* α-ThSi2-type strontium disilicide (SrSi2): PET-OMAD-S (machine-learned potential) lowest q = 0 optical phonon frequency ν_opt (minus sign if imaginary) 119.7 cm^-1, average linear thermal expansion coefficient at 300 K 21.10 10⁻⁶/K, basal-plane linear expansion coefficient α_⊥ at 300 K 32.18 10⁻⁶/K, CTE ∥ c at 300 K -1.039 10⁻⁶/K, thermodynamic Grüneisen parameter γ_th at 300 K 1.960, constant-pressure heat capacity at 300 K 70.86 J/(mol K)
* YAgS₂ (yttrium silver sulfide) in R3̄m, no. 166: r2SCAN+rVV10, harmonic ratio of upper to lower edge energy of the lowest-energy phonon gap with the r2SCAN meta-GGA (taken as 1 if gapless) 1.09, zero-point energy (ZPE) calculated with r2SCAN 29.1 meV per atom, r²SCAN-calculated S_vib at 298 K 154.8 J/(mol K), r2SCAN harmonic phonon heat capacity at 298 K 94.0 J/(mol K)
* UPt2GaSi in P4/nmm: PET-OMat, by thermodynamic integration melting temperature from a universal interatomic potential 1142 K, uMLIP-predicted latent heat of melting 89.0 kJ/mol, solid-to-liquid volume change predicted by a foundation-model potential 2.4 %
* RbNbBrCl₅ in P1, no. 1, element: Rb: PBEsol, harmonic ratio of upper to lower edge frequency of the lowest phonon band gap (PBEsol, 1 if no gap) 1.48, PBEsol zero-point energy 26.2 meV per atom, vibrational contribution to the entropy at T = 298 K from DFT-PBEsol 353.6 J/(mol K), PBEsol harmonic phonon heat capacity C_V at 298 K 188.0 J/(mol K), average Rb vibrational frequency (PBEsol) 41 cm^-1
* Sc4Sn3 in I-43d: PBEsol, harmonic ratio of upper to lower edge frequency of the lowest phonon band gap (PBEsol, 1 if no gap) 1.4, PBEsol zero-point energy 28.6 meV per atom, vibrational contribution to the entropy at T = 298 K from DFT-PBEsol 246.4 J/(mol K)
* SrCdAsH in P4/nmm, no. 129: PBEsol, harmonic, at constant volume PBEsol harmonic phonon heat capacity C_V at 298 K 80.8 J/(mol K)
* Y-Sc-Ga compound Y₂ScGa₆ in P6/mmm, no. 191, element: Sc: PBEsol, harmonic ratio of upper to lower edge frequency of the lowest phonon band gap (PBEsol, 1 if no gap) 1.06, PBEsol zero-point energy 27.6 meV per atom, vibrational contribution to the entropy at T = 298 K from DFT-PBEsol 335.7 J/(mol K), PBEsol harmonic phonon heat capacity C_V at 298 K 213.3 J/(mol K), average Sc vibrational frequency (PBEsol) 150 cm^-1
* BaAc₂PdO₅ (barium actinium palladium oxide) in P4/mbm, no. 127, element: Ba: r2SCAN, harmonic ratio of upper to lower edge energy of the lowest-energy phonon gap with the r2SCAN meta-GGA (taken as 1 if gapless) 1.26, zero-point energy (ZPE) calculated with r2SCAN 45.1 meV per atom, r²SCAN-calculated S_vib at 298 K 269.1 J/(mol K), r2SCAN Ba-projected mean phonon frequency ⟨ω⟩ 68 cm^-1, Ba-sublattice mean force constant at the r2SCAN level 51 N/m, square root of the one-axis MSD of barium atoms at 0 K calculated with the r²SCAN functional 0.0462 Å
* LiZr₂N₃ (lithium zirconium nitride) in C2/m, no. 12: PBEsol, harmonic ratio of upper to lower edge frequency of the lowest phonon band gap (PBEsol, 1 if no gap) 1, PBEsol zero-point energy 65.5 meV per atom, vibrational contribution to the entropy at T = 298 K from DFT-PBEsol 108.6 J/(mol K), PBEsol harmonic phonon heat capacity C_V at 298 K 115.8 J/(mol K)
* cubic K3Bi in Fm-3m, temperature: 300: self-consistent phonons (a learned potential corrected by PBEsol, on DFT's structure as the potential relaxed it when warm) phonon free energy F_ph (300 K, SCPH, PBEsol-corrected machine-learning force field) -88.3 meV per atom, lattice vibrational contribution to the entropy at 300 K within SCPH on a PBEsol-corrected potential 212.8 J/(mol K), SCPH phonon stabilisation temperature with an interatomic potential corrected to PBEsol 90 K [measured: K3Bi (P63/mmc): standard entropy 198 J/(mol K) (298 K)]
* Ho₅O₇Cl in R3̄m, no. 166: a learned potential, harmonic, at constant volume, on a structure that the potential relaxed and DFT didn't constant-volume heat capacity C_V at 298 K (MLIP, harmonic approximation) 268 J/(mol K)
* ZrTi3H4 in Pmmm, element: H: a learned potential, harmonic, at constant volume, on a structure that the potential relaxed and DFT didn't constant-volume heat capacity C_V at 298 K (MLIP, harmonic approximation) 99.2 J/(mol K)
* rock-salt NaCl in Fm-3m: LDA average linear thermal expansion coefficient at 300 K 32.64 10⁻⁶/K, thermodynamic Grüneisen parameter γ_th at 300 K 1.639, constant-pressure heat capacity at 300 K 49.72 J/(mol K), entropy (298.15 K) 68.12 J/(mol K) [measured: linear thermal expansion coefficient 41 10⁻⁶/K, Grüneisen parameter 1.6, heat capacity 49.71 J/(mol K) (298 K), standard entropy 72.13 J/(mol K) (halite, 298 K)]
* yttrium orthovanadate (YVO4) in I4₁/amd, no. 141: PET-OMAD-S (machine-learned potential) lowest q = 0 optical phonon frequency ν_opt (minus sign if imaginary) 106.6 cm^-1, average linear thermal expansion coefficient at 300 K 4.016 10⁻⁶/K, thermodynamic Grüneisen parameter γ_th at 300 K 0.671, constant-pressure heat capacity at 300 K 112.20 J/(mol K), entropy (298.15 K) 116.22 J/(mol K) [measured: linear thermal expansion coefficient 7.3 10⁻⁶/K, heat capacity 104 J/(mol K) (single crystal, 300 K)]
* Pt-Be compound Pt₄Be₃ in P4/mmm, no. 123: PBEsol, harmonic ratio of upper to lower edge frequency of the lowest phonon band gap (PBEsol, 1 if no gap) 2.04, PBEsol zero-point energy 48.5 meV per atom, vibrational contribution to the entropy at T = 298 K from DFT-PBEsol 187.6 J/(mol K)
* NbSb in P63/mmc, element: Sb: PBEsol, harmonic ratio of upper to lower edge frequency of the lowest phonon band gap (PBEsol, 1 if no gap) 1, PBEsol zero-point energy 30.4 meV per atom, vibrational contribution to the entropy at T = 298 K from DFT-PBEsol 65.8 J/(mol K), PBEsol harmonic phonon heat capacity C_V at 298 K 47.2 J/(mol K), average Sb vibrational frequency (PBEsol) 156 cm^-1, DFT-PBEsol per-axis ⟨u²⟩^(1/2) of Sb at T = 298 K 0.062 Å
* Sm₂ThAlC (samarium thorium aluminum carbide) in P4₂/mmc, no. 131: PBEsol, quasi-harmonic to first order, at constant pressure, with the electrons' part, if any molar heat capacity C_p at 300 K using the PBEsol functional 118.5 J/(mol K)
* Mo6Be2C7 in R-3m: r2SCAN, quasi-harmonic to first order, at constant pressure, with the electrons' part, if any r2SCAN isobaric heat capacity at 300 K 244 J/(mol K)
* gold (Au) in Fm3̄m, no. 225: PET-OMAD-S (machine-learned potential) average linear thermal expansion coefficient at 300 K 16.79 10⁻⁶/K, thermodynamic Grüneisen parameter γ_th at 300 K 3.369, constant-pressure heat capacity at 300 K 25.78 J/(mol K), entropy (298.15 K) 48.51 J/(mol K) [measured: linear thermal expansion coefficient 14.4 10⁻⁶/K (fcc, 293 to 373 K), Grüneisen parameter 3.05, heat capacity 25.4 J/(mol K) (fcc), standard entropy 47.4 J/(mol K) (298.15 K, evaluated compilation)]
* Sr-Mg-Sn compound SrMg₅Sn₃ in P4/mmm, no. 123, element: Sr: a learned potential, harmonic, at constant volume, on a structure that the potential relaxed and DFT didn't constant-volume heat capacity C_V at 298 K (MLIP, harmonic approximation) 214.2 J/(mol K)
* Li2BaAs2 in I4/mmm, temperature: 600: self-consistent phonons (a learned potential corrected by r2SCAN, on DFT's structure as the potential relaxed it when warm) vibrational entropy at 600 K from SCPH with an r2SCAN-corrected machine-learning potential 244.5 J/(mol K), onset temperature of phonon stability (SCPH, ML potential corrected to r²SCAN) 0.0 K
* ε-titanium hydride: PBEsol with the coupling to phonons electronic specific heat coefficient γ 2.58 mJ/(mol K²) [measured: TiH2 (phase not stated): Sommerfeld coefficient 4.5 mJ/(mol K²)]
* BaC₆ (barium carbide) in R3̄m, no. 166: PBEsol, quasi-harmonic to first order, at constant pressure molar heat capacity C_p at 300 K using the PBEsol functional 82.6 J/(mol K)
* Y-Rh-Ga compound YRhGa₂ in Cmcm, no. 63: PET-OMAD, quasi-harmonic to first order, at constant pressure, on a structure that the potential relaxed and DFT didn't molar heat capacity C_p at 300 K using a machine-learning force field 97.6 J/(mol K)